formula  space group  case  method  remark  result  lab value
trigonal Cu2MgSrZn2  P-3m1  -  GGA-PBEsol  -  lowest optical phonon at the zone centre (negative if imaginary) 83.58 cm⁻¹; resistivity from phonons at 300 K (in the basal plane) 6.244 μΩ cm; resistivity from phonons at 300 K (along c) 26.36 μΩ cm; electron-phonon coupling constant λ 0.283; electrons' mean free path at 300 K 14.16 nm  -
triclinic AlCu2InS2Se2  P1  -  r²SCAN  signs depend on the cell's orientation  piezoelectric strain coefficient (d31) 0.3 pC/N; piezoelectric strain coefficient (d32) -0.2 pC/N; piezoelectric strain coefficient (d33) -0.1 pC/N; piezoelectric strain coefficient (d34) 0.1 pC/N; piezoelectric strain coefficient (d35) 0.3 pC/N; piezoelectric strain coefficient (d36) -4.5 pC/N  -
orthorhombic iron disilicide  -  holes  r2SCAN + spin-orbit coupling  The undoped crystal's own electrons and holes change the coefficient by 10 μV/K or more up to 10¹⁹ per cm³ at 900 K, and the second set's often at heavier doping and lower temperature too. Those values hang on the gap, and on giving electrons and holes the same relaxation time. HSE06 gives these bands a gap of 1.60 eV  Seebeck coefficient at 300 K (doping 1e+18 per cm³) 401 μV/K; Seebeck coefficient at 300 K (doping 1e+19 per cm³) 235 μV/K; Seebeck coefficient at 300 K (doping 1e+20 per cm³) 143 μV/K; Seebeck coefficient at 300 K (doping 1e+21 per cm³) 70 μV/K  -
tetragonal GeIn6N8Zn  P-42m  -  vdW-DF2  -  volume 16.0 Å³/atom  -
HfGeO4  I41/a  -  HSE06, on the structure from r2SCAN, of the electrons alone, at long wavelengths  -  birefringence in HSE06 0.053; refractive index in HSE06 2.030  -
orthorhombic Ba3O7Ti2  Fmm2  point defect Nb_Ti  HSE06  further charges may be stable  transition level above valence band (+1/0) 3.52 eV; transition level below conduction band (+1/0) 0.35 eV  -
rhombohedral NbO24P6Ti3V2  R3  -  HSE06  -  calculated band gap 1.28 eV  -
Sr2GaBiSb  Pmmn  -  r2SCAN+rVV10  -  elastic constant (C11) 57.1 GPa; elastic constant (C12) 27.0 GPa; elastic constant (C13) 14.2 GPa; elastic constant (C22) 48.0 GPa; elastic constant (C23) 24.5 GPa; elastic constant (C33) 58.3 GPa  -
orthorhombic CuRhS4Si  Imma  point defect Ir_Rh, 1 out of 4  GW (G0W0@r2SCAN)  -  calculated widest gap near the Fermi level 1.632 eV; calculated gap between filled and empty levels 1.632 eV  -
monoclinic Ba6Se5  C2/m  -  r2SCAN+rVV10  metallic, and in good metals electrons carry most of the heat  bulk over shear modulus 1.69; longitudinal sound speed 3.48 km/s; transverse sound speed 2.00 km/s; mean sound speed 2.22 km/s; Debye temperature 195 K; minimum lattice thermal conductivity 0.36 W/(m K)  -
orthorhombic CaCdMg2O4  Cmmm  +3% (001) biaxial strain  HSE06  -  calculated band gap 3.47 eV  -
orthorhombic FeN3Sr  Cmcm  -  r²SCAN  elastically unstable  elastic constant (C44) 41.4 GPa; elastic constant (C55) 6.0 GPa; elastic constant (C66) -2.7 GPa  -
hexagonal Co3Cu2La  P6/mmm  -  r²SCAN  -  resistivity times mean free path along worst axis 30.8 ×10⁻¹⁶ Ω m²  -
tetragonal CuNbTi  P4/nmm  -  r²SCAN  -  density 7.32 g/cm³; energy above competing phases 20 meV/atom; cohesive energy 5.06 eV/atom; states at Fermi level 0.88 per eV per atom  -
4H-silicon carbide  -  (Sc_Si + B_C) complex  HSE06  B_C–Sc_Si(+3) can rearrange into a lower defect; B_C–Sc_Si(+3) has rearranged away from the named sites; B_C–Sc_Si can rearrange into a lower defect; shallow levels aren't counted  highest stable charge 3 e  -
fluorite-type PtSn2  Fm-3m  -  TM  -  volume 22.2 Å³/atom  volume = 22.19 Å³/atom (diffraction)
orthorhombic Ag3Sr4Zn  Pmm2  -  r²SCAN  -  field gradient Vzz (Zn) 2.94 ×10²¹ V/m²; field gradient's asymmetry (Zn) 0.59; quadrupole coupling size (Zn) 8.68 MHz; highest NQR line (Zn) 2.46 MHz  -
hexagonal Sc5Te3  P6_3/mcm  -  r²SCAN  -  rms displacement along one axis at 298 K (Sc) 0.095 Å; rms displacement along one axis at 298 K (Te) 0.085 Å  -
monoclinic SnCl2·2H2O  P2_1/c  -  r2SCAN+rVV10  -  mean Bader charge (Sn) 1.34 e; mean Bader charge (O) -1.26 e; mean Bader charge (H) 0.64 e; mean Bader charge (Cl) -0.69 e  -
monoclinic CdCu2GeSe2Te2  C2  point defect V_Cd, at the allowed chemical potentials that minimize its formation energy  r2SCAN+rVV10 with HSE06 band edges  -  formation energy with Fermi level at valence band top (charge 0) 1.38 eV; formation energy with Fermi level at valence band top (charge -1) 1.42 eV; formation energy with Fermi level at valence band top (charge -2) 1.57 eV  -
trigonal bismuth(III) telluride  P-3m1  holes  r2SCAN + spin-orbit coupling  The undoped crystal's own electrons and holes change the coefficient by 10 μV/K or more up to 10¹⁹ per cm³ at 300 K, up to 10²⁰ at 600 K and up to 10²⁰ at 900 K, and the second set's often at heavier doping and lower temperature too. Those values, of which some even have their sign reversed, hang on the gap, and on giving electrons and holes the same relaxation time. r2SCAN usually makes a gap too narrow. HSE06 gives these bands a gap of 0.11 eV  highest power factor over relaxation time (300 K) 11 ×10¹⁰ W/(m K² s); highest power factor over relaxation time (600 K) 30 ×10¹⁰ W/(m K² s); highest power factor over relaxation time (900 K) 56 ×10¹⁰ W/(m K² s)  -
tetragonal AlCo2Nb2  P4/mbm  -  r²SCAN  -  log moment slope with log volume 3.77; hydrostatic bulk modulus 177 GPa  -
Rb3SrCd2F9  P-3m1  -  r²SCAN  -  electrons per atom (filled shells, Rb 4p) 6.0; band centre from the valence band top (filled shells, Rb 4p) -8.16 eV; electrons per atom (filled shells, Cd 4d) 9.9; band centre from the valence band top (filled shells, Cd 4d) -4.82 eV; electrons per atom (filled shells, F 2p) 5.8; band centre from the valence band top (filled shells, F 2p) -1.62 eV  -
alpha-Hg2MoO4  C2/c  -  r2SCAN+rVV10  -  field gradient Vzz (Mo) -9.00 ×10²¹ V/m²; field gradient's asymmetry (Mo) 0.70; quadrupole coupling size (Mo) 4.79 MHz; highest NQR line (Mo) 1.33 MHz  -
monoclinic C3GaNSn3  Pm  -  r²SCAN  doubtful  static dielectric constant 13.2  -
monoclinic N3NiTi6  P2_1/m  -  r²SCAN  -  states at the Fermi level 0.51 per eV per atom  -
Fe4Co3  -  (001) film, about 10 Å thick ({100} on the underlying cubic axes), with Ru for the outermost Fe  PBEsol+DMFT  -  largest lasting moment of a d shell in the paramagnet 2.351 μB; largest instantaneous moment of a d shell 2.634 μB  -
monoclinic Bi2MgO4  C2/m  point defect H_i, at the allowed chemical potentials that minimize its formation energy  r2SCAN with HSE06 band edges  -  formation energy with Fermi level at valence band top (charge +1) -1.48 eV; formation energy with Fermi level at valence band top (charge -1) 4.11 eV  -
orthorhombic O4Rb  Cmce  -  r²SCAN  -  field gradient Vzz (Rb) 3.51 ×10²¹ V/m²; field gradient's asymmetry (Rb) 0.06; quadrupole coupling size (Rb) 11.3 MHz; highest NQR line (Rb) 5.67 MHz; field gradient Vzz (O) 18.9 ×10²¹ V/m²; field gradient's asymmetry (O) 0.70  -
Cmcm V2B3(010) on P213 RuGe(100)  -  -  r2SCAN+rVV10  this method failed a lab check: work of separation  work of separation 4.25 J/m²  -
cubic boron nitride  -  point defect C_B  PBE0  -  transition level above valence band (+1/-1) 5.53 eV  -
hexagonal C3Hf2SiW2  P6_3/mmc  point defect Nb_W, 25% Nb doping  MS-B86bl  -  density of states within about 0.4 eV of the Fermi level 0.331 states/eV per atom  -